Ac3RuIr2Sn3 (P-62m, #189) / PBEsol, harmonic, at constant volume / harmonic heat capacity at 298 K by PBEsol 219.6 J/(mol K)
zinc-blende ZnS (F-43m) / PBEsol, quasi-harmonic to first order, at constant pressure, with the electrons' part, if any / heat capacity at constant pressure at 300 K by PBEsol 45.2 J/(mol K) [lab value: heat capacity = 46 J/(mol K) (sphalerite)]
MgCdSe2 (P3m1) / PET-OMAD-S (machine-learned potential) / lowest optical phonon at the zone centre (negative if imaginary) 28.15 cm⁻¹ / mean linear thermal expansion coefficient at 300 K 5.222 10⁻⁶/K / thermal expansion coefficient across the c axis at 300 K 7.073 10⁻⁶/K / thermal expansion coefficient along the c axis at 300 K 1.520 10⁻⁶/K / mean Grüneisen parameter at 300 K 0.518 / heat capacity at constant pressure at 300 K 94.64 J/(mol K)
Cs2Zr2O5 (C2/m, #12), temperature: 300 / PET-MAD, anharmonic (SCPH), at 300 K, on a structure that the potential relaxed and DFT didn't / volume at 300 K by SCPH in a learned potential 20.92 Å³ per atom / vibrational entropy at 300 K by SCPH in a learned potential 262.8 J/(mol K)
PON (I-4m2) / PBEsol, harmonic / ratio of the lowest phonon gap's upper edge to its lower (1 if there is no gap) by PBEsol 1.03 / zero-point energy by PBEsol 110.9 meV per atom / vibrational entropy at 298 K by PBEsol 36.6 J/(mol K)
ordered In0.5Al0.5Sb (P-4m2, #115) / PET-OMAD-S (machine-learned potential) / lowest optical phonon at the zone centre (negative if imaginary) 51.79 cm⁻¹ / mean linear thermal expansion coefficient at 300 K -0.064 10⁻⁶/K / mean Grüneisen parameter at 300 K -0.007 / heat capacity at constant pressure at 300 K 47.06 J/(mol K) / entropy at 298.15 K 77.40 J/(mol K)
GaAlCl6 (P312) / r2SCAN+rVV10, harmonic, at constant volume / harmonic heat capacity at 298 K by r2SCAN 180.8 J/(mol K)
Li2AuSn (F-43m, #216), under 4 GPa / PET-OMAD-S (machine-learned potential) / lowest optical phonon at the zone centre (negative if imaginary) 133.2 cm⁻¹ / mean linear thermal expansion coefficient at 300 K 16.38 10⁻⁶/K / mean Grüneisen parameter at 300 K 1.704 / heat capacity at constant pressure at 300 K 91.60 J/(mol K) / entropy at 298.15 K 127.20 J/(mol K)
ZnTe (F-43m) / DFT-PBEsol / mean linear thermal expansion coefficient at 300 K 7.846 10⁻⁶/K / mean Grüneisen parameter at 300 K 0.835 / heat capacity at constant pressure at 300 K 48.36 J/(mol K) / entropy at 298.15 K 81.96 J/(mol K) [lab value: linear thermal expansion coefficient = 8.2 10⁻⁶/K (300 K), Grüneisen parameter = 0.07 (zincblende, low-temperature limit, from thermal expansion), heat capacity = 49.78 J/(mol K) (300 K, handbook value), standard entropy = 77.8 J/(mol K) (zincblende, 298 K)]
HfCu2In (Fm-3m, #225) / DFT-PBEsol / lowest optical phonon at the zone centre (negative if imaginary) 141.3 cm⁻¹ / mean linear thermal expansion coefficient at 300 K 12.05 10⁻⁶/K / mean Grüneisen parameter at 300 K 1.951 / heat capacity at constant pressure at 300 K 99.20 J/(mol K) / entropy at 298.15 K 155.52 J/(mol K)
rocksalt CoO (Fm-3m, #225) / harmonic phonons (r2SCAN+U, with PBE+U's Born charges) / mean phonon frequency by r2SCAN+U 296 cm⁻¹ / top of the phonon spectrum by r2SCAN+U 553 cm⁻¹ / zero-point energy by r2SCAN+U 55.0 meV per atom / harmonic heat capacity at 298 K by r2SCAN+U 41.6 J/(mol K) [lab value: heat capacity = 55.2 J/(mol K) (298.15 K, evaluated compilation)]
CuF3 (R-3c, #167) / PBEsol, harmonic / ratio of the lowest phonon gap's upper edge to its lower (1 if there is no gap) by PBEsol 1.04 / zero-point energy by PBEsol 53.0 meV per atom / vibrational entropy at 298 K by PBEsol 90.4 J/(mol K) / harmonic heat capacity at 298 K by PBEsol 83.6 J/(mol K)
CsInSn2Te6 (P1), element: Cs / a learned potential, harmonic, at constant volume, on a structure that the potential relaxed and DFT didn't / harmonic heat capacity at 298 K by a learned potential 243 J/(mol K)
CaWO4 (P2/c) / a learned potential, quasi-harmonic to first order, at constant pressure, on a structure that the potential relaxed and DFT didn't / heat capacity at constant pressure at 300 K by a learned potential 112.8 J/(mol K) [lab value: CaWO4 (tetragonal, I41/a): heat capacity = 113.3 J/(mol K) (293 K)]
Ac3TiBi5 (P6_3/mcm, #193) / PBEsol, quasi-harmonic to first order, at constant pressure, with the electrons' part, if any / heat capacity at constant pressure at 300 K by PBEsol 227.7 J/(mol K)
BGaAs2 (P-4m2) / DFT-PBEsol / entropy at 298.15 K 99.36 J/(mol K)